DFT results

- rock salt AgBr: r2SCANh computed energy gap 2.01 eV [observed: band gap = 2.69 eV (single crystal, indirect)]
- Ra2CeNbO6 (C2/m): HSE06 hybrid DFT computed energy gap 1.97 eV
- Hf2Ge (I4/mcm, No. 140), -1% uniaxial strain along [110]: HSE06 hybrid DFT computed energy gap 0.00 eV [observed: unstrained Hf2Ge (I4/mcm): band gap = 0 eV (metallic, no gap)]
- C9H10N4O3 (P-1): r2SCAN+rVV10 computed energy gap 3.06 eV
- VCsP2O7 (P21/c, No. 14): r2SCAN+U computed energy gap 1.48 eV
- Ba4Y2Cu5O14 (Cm): HSE06 hybrid DFT computed energy gap 0.00 eV
- CuGd3O6 (P-1, No. 2): HSE06 hybrid DFT computed energy gap 2.15 eV
- V3Te2Se4 (P3m1, No. 156): HSE06 hybrid DFT computed energy gap 0.00 eV
- CuBi2KS4 (Cmc21, No. 36): HSE06 hybrid DFT computed energy gap 1.50 eV
- SnSeTe (C2/m, No. 12), (110)-oriented surface, 3.8 Å film: HSE06 hybrid DFT computed energy gap 1.84 eV
- rock salt CdO, +1% biaxial strain in the (110) plane: HSE06 hybrid DFT computed energy gap 0.84 eV [observed: unstrained CdO (rock-salt, Fm-3m): band gap = 0.8 eV (298 K, indirect)]
- BiSeBr (Pnma, No. 62): GW (G₀W₀@r2SCAN) computed energy gap 2.45 eV [observed: band gap = 1.5 eV (experimental value quoted from Springer Materials)]
- AlBa2TeO6 (R-3m, No. 166): HSE06 hybrid DFT computed energy gap 3.58 eV
- Hg4Cd4TeS7 (P1, No. 1): HSE06 hybrid DFT computed energy gap 1.00 eV
- YInS2 (R-3m): HSE06 hybrid DFT computed energy gap 1.54 eV
- ZnHgSeTe (Pmn21, No. 31), -1% uniaxial strain along [100]: r2SCAN meta-GGA computed energy gap 0.00 eV
- ST12 Ge, +0.5% biaxial strain in the (001) plane: r2SCAN meta-GGA computed energy gap 0.66 eV
- AuGeAs2 (C2/m, No. 12), at 10 GPa: DFT (PBEsol) computed energy gap 0.00 eV
- MgPd2Zr (Fm-3m, No. 225): revTPSS computed energy gap 0.00 eV
- CrB-type YGe: r2SCAN meta-GGA computed energy gap 0.00 eV [observed: band gap = 0 eV (metallic, no gap)]
- GaSnLiF6 (P312, No. 149): DD-RSH-CAM computed energy gap 7.34 eV
- K2SnS2O8 (R-3m, No. 166): HSE06 hybrid DFT computed energy gap 5.23 eV
- Zn2AgF5 (Cmcm, No. 63): GW (G₀W₀@r2SCAN) computed energy gap 4.90 eV
- TcAgNaCl6 (P-31c, No. 163): HSE06 hybrid DFT computed energy gap 2.76 eV